{"compound": "platinum dinitride (PtN2)", "space_group": "Pa-3, No. 205", "method": "DD-r²SCANH with spin-orbit coupling", "excess of the least direct gap over the band gap by DD-r2SCANH [eV]": 0.30}
{"compound": "alpha-elemental gallium", "system": "-1% uniaxial deformation along [100]", "experiment": "unstrained Ga (Cmce): volume 19.59 Å³/atom (diffraction)", "method": "revPBE+D3(BJ)", "volume [Å³ per atom]": 19.3}
{"compound": "Rb2CoMnO4", "space_group": "I-4", "system": "double counting: fixed, kelvin: 600", "method": "PBEsol+DMFT at 600 K with a fixed double counting, paramagnetic", "paramagnet's gap by DMFT [eV]": 0.0, "paramagnet's largest lasting local moment along one axis by DMFT [μB]": 3.1, "largest instantaneous local moment along one axis by DMFT [μB]": 3.38}
{"compound": "W2Ag", "space_group": "P-3m1", "method": "PBEsol", "remark": "without LO-TO splitting", "highest zone-center phonon frequency [cm⁻¹]": 183}
{"compound": "wurtzite gallium(III) nitride", "system": "-3% uniaxial deformation along [0001]", "experiment": "unstrained GaN (2H, P63mc): band gap 3.4 eV", "method": "HSE06@PBE", "computed band gap [eV]": 3.27}
{"compound": "TlTaI2Cl6", "space_group": "P-1, No. 2", "method": "r²SCAN+rVV10", "volume [Å³ per atom]": 30.1}
{"compound": "CdPt3O6", "space_group": "Cmmm, No. 65", "method": "a calculation of effective masses (r²SCAN on HSE06's structure, without spin-orbit coupling)", "mean hole mass [mₑ]": 0.84, "density-of-states mass of the electrons [mₑ]": 4.38, "electron mass in the lightest direction [mₑ]": 1.90, "electron mass in the heaviest direction [mₑ]": 3.94, "electrons' distance to the next band at their edge [eV]": 0.59, "density-of-states mass of the holes [mₑ]": 6.51}
{"compound": "Al2AsSb", "space_group": "P-4m2, No. 115", "method": "PBE", "transverse speed of sound in a polycrystal [km/s]": 2.996, "elastic Debye temperature [K]": 329.6}
{"compound": "Cs4HgBi2", "space_group": "P-3m1, No. 164", "method": "r²SCAN+rVV10", "formation energy [eV per atom]": -0.53}
{"compound": "Ca3BN3", "space_group": "P4/mmm, No. 123", "system": "(001) biaxial strain, ε = -3.6%", "method": "SevenNet-l3i5 (machine-learned potential)", "lowest optical phonon at the zone centre (negative if imaginary) [cm⁻¹]": 99.17}
{"compound": "indium(II) sulfide (InS)", "space_group": "C2/m, No. 12", "method": "PBE+D3(BJ)", "lowest optical phonon at the zone centre (negative if imaginary) [cm⁻¹]": 53.29}
{"compound": "ScAlN2", "space_group": "R3m, No. 160", "method": "PBEsol", "remark": "without LO-TO splitting", "highest zone-center phonon frequency [cm⁻¹]": 687}
{"compound": "Cs4IBr3", "space_group": "Im-3m, No. 229", "method": "PBEsol", "bulk modulus [GPa]": 15}
{"compound": "Cs2ZrO2F2", "space_group": "I4/mmm", "method": "HSE06", "computed band gap [eV]": 4.48}
{"compound": "AlV2O4", "space_group": "I41md, No. 109", "method": "r²SCAN+U", "largest altermagnetic splitting [eV]": 0.33, "mean altermagnetic splitting [eV]": 0.054}
{"compound": "KMn2PSe", "space_group": "Cmcm, No. 63", "method": "r²SCAN+rVV10", "formation energy [eV per atom]": -0.91}
{"compound": "indium monobromide (InBr)", "space_group": "Fm-3m, No. 225", "method": "r2SCAN", "density-of-states mass of the electrons [mₑ]": 0.72, "electron mass in the lightest direction [mₑ]": 0.29, "electron mass in the heaviest direction [mₑ]": 0.29, "electrons' distance to the next band at their edge [eV]": 2.03, "density-of-states mass of the holes [mₑ]": 0.73, "hole mass in the lightest direction [mₑ]": 0.30}
{"compound": "RbS3Cl", "space_group": "R3m, No. 160", "method": "PBEsol", "lowest optical phonon at the zone centre (negative if imaginary) [cm⁻¹]": -69.14, "mean electronic relative permittivity": 4.136, "long-wavelength refractive index (mean over directions)": 2.034}
{"compound": "CdSnSi2O7", "space_group": "C2, No. 5", "method": "PBE0", "computed smallest direct gap [eV]": 5.344}
{"compound": "ReZn", "space_group": "P-6m2", "method": "r²SCAN with the coupling to phonons", "Sommerfeld coefficient γ in r2SCAN [mJ/(mol K²)]": 3.42}
{"compound": "KNbO3", "space_group": "Amm2", "system": "-1% uniaxial strain along [100]", "experiment": "KNbO3 (perovskite, Amm2): a = 4.007 Å (on the paper's own axes); unstrained KNbO3 (orthorhombic, Amm2): density 4.617 g/cm³", "method": "PBE", "lattice constant a [Å]": 3.944, "lattice constant b [Å]": 5.814, "lattice constant c [Å]": 5.853, "density [g/cm³]": 4.453, "mean distance to the nearest neighbour [Å]": 2.068, "shortest distance from O to its first shell of neighbours [Å]": 1.867}
{"compound": "Sr2GeSiC6", "space_group": "P-6m2", "method": "r2SCAN", "computed band gap [eV]": 0.00}
{"compound": "BaV2OF6", "space_group": "Cc, No. 9", "method": "r2SCAN", "largest atomic moment [μB]": 1.79, "magnetisation [T]": 0.35, "size of the spin polarisation at Fermi level [%]": 100, "lead of parallel spins over the best other order [meV per magnetic atom]": 4.3}
{"compound": "BaMn(BO3)2", "space_group": "R-3, No. 148", "method": "r²SCAN+rVV10", "formation energy [eV per atom]": -2.66}
{"compound": "tetragonal lanthanum orthoniobate", "system": "(001) surface plane, film thickness 8.8 Å", "experiment": "LaNbO4 (C2/c): optical gap 4.35 eV (from a fit that allows for excitons, at an unstated temperature, by diffuse reflectance, on a powder)", "method": "PBE", "computed smallest direct gap [eV]": 3.985}
{"compound": "BaSrZrTiO6", "space_group": "F-43m, No. 216", "method": "PBE", "bulk modulus [GPa]": 158}
{"compound": "Li3Co2Fe2O8", "space_group": "C2/m, No. 12", "method": "r²SCAN+U", "volume [Å³ per atom]": 9.1}
{"compound": "TaAl2Si", "space_group": "I4/mmm", "method": "r2SCAN", "density [g/cm³]": 7.25, "energy above competing phases [meV/atom]": 131, "cohesive energy [eV/atom]": 5.18, "states at Fermi level [per eV per atom]": 0.34}
{"compound": "Cs2KLuI6", "space_group": "Fm-3m, No. 225", "method": "r²SCAN+rVV10", "volume [Å³ per atom]": 47.8}
{"compound": "PtGeS", "space_group": "Pmn21", "method": "r²SCAN, from the elastic constants", "longitudinal sound speed of a polycrystal [km/s]": 5.07, "shear sound speed of a polycrystal [km/s]": 2.80, "Debye temperature from the elastic constants [K]": 352}
{"compound": "GaSb–AlSb alloy (10% AlSb) doped with Zn to 10^18.5 cm⁻³ and grown at 525 °C at anion share 1", "method": "VASP (PBEsol with hybrid band edges)", "log10 of the holes per cm³": 18.50, "log10 of the solubility per cm³": 20.29, "supersaturation [eV]": -0.687}
{"compound": "Sc2InAlO6", "space_group": "Cm", "method": "MACE-MPA-0 (machine-learned potential)", "shear modulus (Hill average) [GPa]": 47.76, "Young's modulus (Hill average) [GPa]": 127.4, "Poisson's ratio (Hill average)": 0.334, "longitudinal speed of sound in a polycrystal [km/s]": 6.697, "transverse speed of sound in a polycrystal [km/s]": 3.345, "elastic Debye temperature [K]": 478.3}